PBEsol predicts that MgScIrSn in F-43m, No. 216 has a lowest optical-branch frequency at the BZ center (negative for an imaginary mode) of 120.5 cm^-1.

PET-OMAD-S (machine-learned potential) gives Ag3AsSe4 in P-43m (-2.4% biaxial strain in the (111) plane, other dimensions held) a lowest optical-branch frequency at the BZ center (negative for an imaginary mode) of -26.86 cm^-1.

PET-OMAD-S (machine-learned potential) predicts that HfTaNbIr in F-43m has a lowest optical-branch frequency at the BZ center (negative for an imaginary mode) of 129.4 cm^-1.

PBEsol predicts that In3AlAs2Sb2 in Cmm2, No. 35 (+1% uniaxial strain along [010]) has a lowest optical-branch frequency at the BZ center (negative for an imaginary mode) of 40.92 cm^-1.

MACE-MPA-0 (machine-learned potential) predicts that Ge4S2SeTe in Cm has a lowest optical-branch frequency at the BZ center (negative for an imaginary mode) of 56.70 cm^-1.

r2SCAN gives K2NaP in P63/mmc, No. 194 a lowest optical-branch frequency at the BZ center (negative for an imaginary mode) of 68.61 cm^-1.

PBEsol gives Ta2NbWRu2 in Cmmm (+1.5% uniaxial strain along [001]) a lowest optical-branch frequency at the BZ center (negative for an imaginary mode) of 101.2 cm^-1.

PET-OMAD-S (machine-learned potential) gives SrScSb in P4/nmm, No. 129 a lowest optical-branch frequency at the BZ center (negative for an imaginary mode) of 77.64 cm^-1.

PBEsol gives CaIrGaAl in R3m, No. 160 a lowest optical-branch frequency at the BZ center (negative for an imaginary mode) of 122.2 cm^-1, a basal-plane ρ_e-ph at 300 K of 14.70 μΩ·cm, a phonon contribution to the c-axis resistivity at 300 K of 213.8 μΩ·cm, an e-ph coupling constant of 0.372 and an electron mean free path λ (300 K) of 9.346 nm.

PBEsol predicts that NiPt in R-3m (+2.25% biaxial strain in the (10-10) plane, other dimensions held) has a lowest optical-branch frequency at the BZ center (negative for an imaginary mode) of 119.2 cm^-1.

r2SCAN predicts that D022 tantalum trialuminide (-1% biaxial strain in the (100) plane) has a lowest optical-branch frequency at the BZ center (negative for an imaginary mode) of 169.6 cm^-1.

HISS predicts that Ta2Ti3Ir in R-3m, No. 166 has a lowest optical-branch frequency at the BZ center (negative for an imaginary mode) of 101.0 cm^-1.

r2SCAN predicts that AgSnGaF6 in P312, No. 149 (at 20 GPa) has a lowest optical-branch frequency at the BZ center (negative for an imaginary mode) of -158.0 cm^-1, a mean clamped-ion dielectric constant of 3.612 and an isotropically averaged refractive index n(λ → ∞) of 1.901.

PET-OMat-S (machine-learned potential) predicts that NbTaWMo in Cmm2, No. 35 has a lowest optical-branch frequency at the BZ center (negative for an imaginary mode) of 86.33 cm^-1.

HSE06 predicts that HfZr2Ru3 in P4/mmm, No. 123 (-1.5% uniaxial strain along [001]) has a lowest optical-branch frequency at the BZ center (negative for an imaginary mode) of 86.00 cm^-1.

r2SCAN predicts that B31 nickel monosilicide (+2% uniaxial strain along [100], other dimensions held) has a lowest optical-branch frequency at the BZ center (negative for an imaginary mode) of 159.6 cm^-1.

r2SCAN predicts that Sr2Sc3InO8 in Cm, No. 8 (+2.25% biaxial strain in the (100) plane, other dimensions held) has a lowest optical-branch frequency at the BZ center (negative for an imaginary mode) of 72.81 cm^-1.

PBEsol gives Mo2Rh3Ag3 in Amm2 a lowest optical-branch frequency at the BZ center (negative for an imaginary mode) of 63.41 cm^-1, an e-ph coupling constant of 0.555 and an electron mean free path λ (300 K) of 2.552 nm.

r2SCAN gives antiperovskite Mn4N in Pm-3m (at 3 GPa) a lowest optical-branch frequency at the BZ center (negative for an imaginary mode) of 182.8 cm^-1.

MACE-MPA-0 (machine-learned potential) predicts that InGa2BSb4 in R3m, No. 160 has a lowest optical-branch frequency at the BZ center (negative for an imaginary mode) of 30.78 cm^-1.

PBEsol gives RbLiTiF6 in P312, No. 149 a lowest optical-branch frequency at the BZ center (negative for an imaginary mode) of 62.68 cm^-1, a mean clamped-ion dielectric constant of 2.130, an isotropically averaged refractive index n(λ → ∞) of 1.460 and a birefringence (n_e − n_o) of -0.020.

HSE12 predicts that ThCr2Si2-type SrCo2Si2 in I4/mmm, No. 139 (+1% biaxial strain in the (001) plane) has a lowest optical-branch frequency at the BZ center (negative for an imaginary mode) of 153.9 cm^-1.

PBEsol predicts that CaYCuZn in F-43m, No. 216 has a lowest optical-branch frequency at the BZ center (negative for an imaginary mode) of 78.47 cm^-1, an e-ph coupling constant of 0.374 and an electron mean free path λ (300 K) of 6.047 nm.

MACE-MPA-0 (machine-learned potential) gives Zr4InBi in Cmmm, No. 65 a lowest optical-branch frequency at the BZ center (negative for an imaginary mode) of 45.90 cm^-1.

MACE-MPA-0 (machine-learned potential) gives Ba5In in P4/mmm (-2.4% biaxial strain in the (100) plane) a lowest optical-branch frequency at the BZ center (negative for an imaginary mode) of 26.20 cm^-1.

SevenNet-0 (machine-learned potential) predicts that Cd2Zn3Se4Te in R3m, No. 160 has a lowest optical-branch frequency at the BZ center (negative for an imaginary mode) of 24.55 cm^-1.

GFN1-xTB (tight binding) gives Mo3S3Se2Te in P3m1, No. 156 (-0.8% uniaxial strain along [1-100]) (remark: doubtful: it relaxed to a cell whose proportions differ from the given one's by over 8%) a lowest optical-branch frequency at the BZ center (negative for an imaginary mode) of 19.86 cm^-1.

HSE06 predicts that LaPtSn3 in I4mm has a lowest optical-branch frequency at the BZ center (negative for an imaginary mode) of 51.41 cm^-1.

GFN1-xTB (tight binding) gives Sn3Ge2Si in P3m1, No. 156 a lowest optical-branch frequency at the BZ center (negative for an imaginary mode) of 27.86 cm^-1.

HSE06 gives MgTiCuZn in F-43m, No. 216 (+2% biaxial strain in the (110) plane) a lowest optical-branch frequency at the BZ center (negative for an imaginary mode) of 109.5 cm^-1.

PBEsol gives wurtzite zinc oxide (-2.25% biaxial strain in the (10-10) plane) a lowest optical-branch frequency at the BZ center (negative for an imaginary mode) of 83.97 cm^-1, an orientation-averaged phonon thermal conductivity at 300 K of 43.43 W m-1 K-1, a κ_lat ⊥ c at 300 K of 41.64 W m-1 K-1, a lattice contribution to the c-axis thermal conductivity at 300 K of 47.02 W m-1 K-1 and a mean κ_lat of the monoisotopic crystal at T = 300 K of 48.13 W m-1 K-1. As measured, unstrained ZnO (P63mc) has a thermal conductivity of 60 W/(m K) (300 K) and a thermal conductivity of 54 W/(m K) (single crystal, along c, 300 K). As measured, unstrained ZnO (wurtzite, P63mc) has a thermal conductivity of 60 W/(m K) (in the basal plane).

HISS predicts that K3Ta2BiO9 in P-3m1, No. 164 (+0.75% biaxial strain in the (0001) plane) has a lowest optical-branch frequency at the BZ center (negative for an imaginary mode) of 144.5 cm^-1.